DFT results

r2SCAN+rVV10, harmonic run on Cs2PdPt2S4 (Fmmm) finished: r2SCAN ratio of the top to the bottom of the first phonon gap (1 if gapless) = 1.32, zero-point energy E_ZP from r2SCAN phonons = 32.5 meV/atom, entropy of lattice vibrations at 298 K at the r2SCAN level = 333.0 J/(mol K)
PBEsol, harmonic, at constant volume run on Sc2MoC2N (P63/mmc), at: M finished: constant-volume heat capacity at 298 K (PBEsol, harmonic approximation) = 109.8 J/(mol K)
a learned potential, harmonic, at constant volume, on a structure that the potential relaxed and DFT didn't run on LiH3SeO5 (Cc) finished: harmonic heat capacity at 298 K by a learned potential = 137 J/(mol K)
PBEsol, harmonic run on LaNiBe12 (Fm-3c) finished: PBEsol first phonon gap edge ratio (upper/lower, 1 if gapless) = 1.4, E_ZPE from PBEsol phonons = 77.8 meV/atom, phonon entropy at 298 K calculated with the PBEsol functional = 189 J/(mol K), constant-volume heat capacity at 298 K (PBEsol, harmonic approximation) = 248 J/(mol K)
DFT (PBEsol) run on TiAg2In (Fm-3m) finished: softest optical mode frequency at q = 0 (negative if unstable) = 112.2 cm^-1, directionally averaged linear coefficient of thermal expansion (CTE) at 300 K = 14.28 ppm/°C, overall Grueneisen parameter (T = 300 K) = 2.205, C_p at 300 K = 100.76 J/(mol K), S_298.15 = 166.20 J/(mol K)
PET-OMAD, harmonic, at constant volume, on a structure that the potential relaxed and DFT didn't run on Na2CuAu3 (R-3m) finished: harmonic heat capacity at 298 K by a learned potential = 144.6 J/(mol K)
a learned potential, harmonic, at constant volume, on a structure that the potential relaxed and DFT didn't run on NbSiSb (P4/nmm), element: Sb finished: harmonic heat capacity at 298 K by a learned potential = 67.2 J/(mol K)
PBEsol, quasi-harmonic to first order, at constant pressure run on LiScHf2N4 (I-4m2) finished: constant-pressure heat capacity at 300 K calculated with PBEsol = 156.8 J/(mol K)
PET-MAD, harmonic (on a structure that the potential relaxed and DFT didn't) run on Y2In3N5 (Cmc21) finished: ω_upper/ω_lower of the lowest phonon gap (MLIP, 1 if none) = 1.5, ZPE (MLIP) = 59.2 meV/atom, vibrational contribution to the entropy at T = 298 K (ML potential) = 228 J/(mol K), harmonic heat capacity at 298 K by a learned potential = 199 J/(mol K)
r2SCAN, harmonic run on Li2CaF4 (I4/mmm) finished: r2SCAN ratio of the top to the bottom of the first phonon gap (1 if gapless) = 1, zero-point energy E_ZP from r2SCAN phonons = 56.4 meV/atom, entropy of lattice vibrations at 298 K at the r2SCAN level = 139.3 J/(mol K)
PBEsol, quasi-harmonic to first order, at constant pressure run on Ta2WB2 (P4/mbm) finished: constant-pressure heat capacity at 300 K calculated with PBEsol = 100.5 J/(mol K)
DFT-LDA run on LiI (Fm-3m) finished: directionally averaged linear coefficient of thermal expansion (CTE) at 300 K = 41.35 ppm/°C, overall Grueneisen parameter (T = 300 K) = 1.992, C_p at 300 K = 51.14 J/(mol K), S_298.15 = 80.42 J/(mol K); vs observed: linear thermal expansion coefficient = 58 10⁻⁶/K (NaCl type), Grüneisen parameter = 2.22 (298.15 K, thermodynamic), heat capacity = 51 J/(mol K) (298 K), standard entropy = 86.7 J/(mol K) (cubic, 298 K)
PET-OMAD-S (machine-learned potential) run on LuCu2Si2 (I4/mmm) finished: softest optical mode frequency at q = 0 (negative if unstable) = 88.34 cm^-1, directionally averaged linear coefficient of thermal expansion (CTE) at 300 K = 9.928 ppm/°C, overall Grueneisen parameter (T = 300 K) = 1.387, C_p at 300 K = 114.20 J/(mol K), S_298.15 = 155.00 J/(mol K)
r2SCAN+rVV10, harmonic run on ThTe (Pm-3m) finished: r2SCAN ratio of the top to the bottom of the first phonon gap (1 if gapless) = 1, zero-point energy E_ZP from r2SCAN phonons = 18.9 meV/atom, entropy of lattice vibrations at 298 K at the r2SCAN level = 87.4 J/(mol K)
PBEsol, quasi-harmonic to first order, at constant pressure, with the electrons' part, if any run on NaCa3SbO6 (R-3c) finished: constant-pressure heat capacity at 300 K calculated with PBEsol = 228 J/(mol K)
PBEsol, harmonic, at constant volume run on TbAu2Pb5 (P4/nmm) finished: constant-volume heat capacity at 298 K (PBEsol, harmonic approximation) = 197.6 J/(mol K)
DFT (PBEsol) run on BInN2 (I-42d) finished: softest optical mode frequency at q = 0 (negative if unstable) = 180.0 cm^-1, average high-frequency dielectric constant = 7.061, directionally averaged linear coefficient of thermal expansion (CTE) at 300 K = 3.620 ppm/°C, overall Grueneisen parameter (T = 300 K) = 0.928, C_p at 300 K = 60.28 J/(mol K), S_298.15 = 52.20 J/(mol K)
harmonic phonons (r2SCAN+U, with PBEsol+U's Born charges) run on hexagonal Ce2O3 finished: first phononic bandgap edge ratio f_upper/f_lower from r2SCAN+U (1 when there is no gap) = 1, vibrational zero-point energy at the r2SCAN+U level = 47.0 meV/atom, vibrational contribution to the entropy at T = 298 K from r2SCAN with a Hubbard U correction = 132.0 J/(mol K), phonon heat capacity at 298 K in the harmonic approximation (r2SCAN+U) = 107.5 J/(mol K); vs observed: standard entropy = 150.6 J/(mol K) (298 K), heat capacity = 114.6 J/(mol K) (298.15 K, evaluated compilation)
a learned potential, harmonic, at constant volume, on a structure that the potential relaxed and DFT didn't run on two-layer pseudowollastonite (CaSiO3) (C2/c) finished: harmonic heat capacity at 298 K by a learned potential = 85.0 J/(mol K); vs observed: heat capacity = 87.45 J/(mol K) (298.15 K, fit to published low-temperature and drop calorimetry)
a learned potential, harmonic, on a structure that the potential relaxed and DFT didn't run on GaAl2 (R-3m) finished: ω_upper/ω_lower of the lowest phonon gap (MLIP, 1 if none) = 1, ZPE (MLIP) = 31.8 meV/atom, vibrational contribution to the entropy at T = 298 K (ML potential) = 100.2 J/(mol K)
r2SCAN, harmonic run on LiTlO2 (I41/amd) finished: r2SCAN ratio of the top to the bottom of the first phonon gap (1 if gapless) = 1, zero-point energy E_ZP from r2SCAN phonons = 44.0 meV/atom, entropy of lattice vibrations at 298 K at the r2SCAN level = 118.4 J/(mol K)
PBEsol, quasi-harmonic to first order, at constant pressure, with the electrons' part, if any run on Zr6N (R-3) finished: constant-pressure heat capacity at 300 K calculated with PBEsol = 163.1 J/(mol K)
a learned potential, harmonic, at constant volume, on a structure that the potential relaxed and DFT didn't run on La3SbSe3 (C2) finished: harmonic heat capacity at 298 K by a learned potential = 169.4 J/(mol K)
PET-OMAD-S (machine-learned potential) run on wurtzite MgTe (P63mc) finished: softest optical mode frequency at q = 0 (negative if unstable) = 35.44 cm^-1, directionally averaged linear coefficient of thermal expansion (CTE) at 300 K = 1.045 ppm/°C, linear thermal expansion coefficient perpendicular to the c axis at 300 K = 0.921 ppm/°C, c-axis coefficient of thermal expansion (CTE) at 300 K = 1.292 ppm/°C, overall Grueneisen parameter (T = 300 K) = 0.097, C_p at 300 K = 47.00 J/(mol K)